Computed values

ScYN2 [#129], periodic 2/2 multilayer; GGA-PBEsol; volume per atom: 12.8 A^3/atom
Ni2CuMo [#25]; revTPSS; volume per atom: 11.9 A^3/atom
Zn3La2P4 [#194]; r²SCAN+rVV10; volume per atom: 21.8 A^3/atom
NbTe2I2 [#12]; r²SCAN+rVV10; volume per atom: 33.1 A^3/atom
ordered CdSe0.25Te0.75 [#65]; PET-MAD-S 1.6 (machine-learned potential); volume per atom: 26.9 A^3/atom
FeRh4 [#166], at 4 gigapascals; r²SCAN (remark: doubtful); volume per atom: 13.3 A^3/atom
majindeite (Mo3Mg2O8); vdW-DF3-opt2 (remark: doubtful: the cells may differ in a second way, such as a distortion that only some of them made, so their differences needn't come from the stated change); volume per atom: 11.5 A^3/atom [measured: volume = 10.93 Å³/atom (293 K, diffraction)]
Zn3Ir4Ti [#139]; r²SCAN; volume per atom: 13.8 A^3/atom
Mo6NaBr13 [#2]; r²SCAN+U+rVV10; volume per atom: 27.6 A^3/atom [measured: volume = 27.45 Å³/atom (diffraction)]
Sn2Au8Ca [#71]; r²SCAN; volume per atom: 21.0 A^3/atom
La5Si3O [#193]; r²SCAN; volume per atom: 25.9 A^3/atom
GaPdNa8 [#129]; r²SCAN; volume per atom: 32.4 A^3/atom